Computed values

Q: What does r2SCAN meta-GGA give for orthorhombic ScHfPt₂ (Cmcm)?
A: The energy above hull (E_hull) is 33 meV/atom, the atomisation energy per atom is 6.68 eV/atom, the total DOS at the Fermi energy is 0.50 per eV per atom, the bare Sommerfeld coefficient is 4.68 mJ/(mol K²), the ρ is 14.04 g cm⁻³ and the SOC-corrected formation energy is -1.225 eV/atom.

Task: estimate the r²SCAN+rVV10, harmonic result for rhombohedral YTaC₂ (R3̄m).
Answer: edge wavenumber ratio ν_high/ν_low for the first gap in the r2SCAN lattice vibration spectrum (1 in the absence of a gap) 1.25, r2SCAN ZPE 65.0 meV/atom and r2SCAN vibrational entropy at 298 K 80.4 J/(mol K)

Q: What does PBEsol+DMFT give for tetragonal NbZnGa (P4/nmm)?
A: The Sommerfeld coefficient γ is 1.416 mJ/(mol K²).

Q: What does r2SCAN meta-GGA give for cubic PdAuZnGa (F4̄3m)?
A: The energy above hull (E_hull) is 87 meV/atom, the atomisation energy per atom is 3.32 eV/atom, the total DOS at the Fermi energy is 0.28 per eV per atom, the bare Sommerfeld coefficient is 2.68 mJ/(mol K²), the ρ is 12.09 g cm⁻³ and the SOC-corrected formation energy is -0.363 eV/atom.

As measured, Tb2Ge2O7 (P41212) has a heat capacity of 227.1 J/(mol K) (polycrystal, 298 K, DSC at 350-1000 K).
Task: estimate the a learned potential, harmonic, at constant volume, without any electrons' part, on a structure that the potential relaxed and DFT didn't result for cubic terbium pyrogermanate (Tb₂Ge₂O₇) (Fd3̄m) (element: Ge).
Answer: harmonic heat capacity at 298 K by a learned potential 204 J/(mol K)

Q: What does r2SCAN meta-GGA give for MgNiGa4 (Cmcm)?
A: The energy above hull (E_hull) is 41 meV/atom, the atomisation energy per atom is 3.17 eV/atom, the total DOS at the Fermi energy is 0.30 per eV per atom, the bare Sommerfeld coefficient is 4.26 mJ/(mol K²) and the ρ is 6.24 g cm⁻³.

Q: What does PBEsol+DMFT give for Ta2Ti2Ru (I4/mmm)?
A: The Sommerfeld coefficient γ is 17.945 mJ/(mol K²).

Q: What does r2SCAN meta-GGA give for B1 yttrium monosulfide (YS)?
A: The linear CTE α_avg (300 K) is 11.54 ppm/K, the heat-capacity-weighted average of the mode Grüneisen parameters at 300 K is 1.911, the heat capacity at 300 K under constant pressure is 47.22 J/(mol K) and the entropy (298.15 K) is 60.46 J/(mol K).

Task: estimate the PET-MAD, harmonic, on a structure that the potential relaxed and DFT didn't result for tetragonal NiInGe (P4/nmm).
Answer: upper edge divided by lower edge of the lowest-frequency gap in the phonon spectrum computed with a machine-learning force field (1 without a gap) 1, zero-point vibrational energy (ZPVE) from a machine-learning interatomic potential 27.5 meV/atom and vibrational contribution to the entropy at T = 298 K (ML potential) 107.4 J/(mol K)

Task: estimate the r²SCAN, harmonic, at constant volume result for double perovskite Ba2YSbO6 (Fm-3m).
Answer: harmonic heat capacity CV at 298 K (r2SCAN) 204 J/(mol K)

Task: estimate the DFT (PBEsol) result for A15 Zr₃Sn.
Answer: lowest ω_opt(Γ) (< 0 if imaginary) 91.33 cm^-1, linear CTE α_avg (300 K) 9.131 ppm/K, heat-capacity-weighted average of the mode Grüneisen parameters at 300 K 1.587, heat capacity at 300 K under constant pressure 101.36 J/(mol K) and entropy (298.15 K) 155.60 J/(mol K)

Task: estimate the r2SCAN meta-GGA result for trigonal Ag₄InAl₂ (P3m1).
Answer: energy above hull (E_hull) 63 meV/atom, atomisation energy per atom 3.00 eV/atom, total DOS at the Fermi energy 0.27 per eV per atom, bare Sommerfeld coefficient 4.41 mJ/(mol K²) and ρ 8.04 g cm⁻³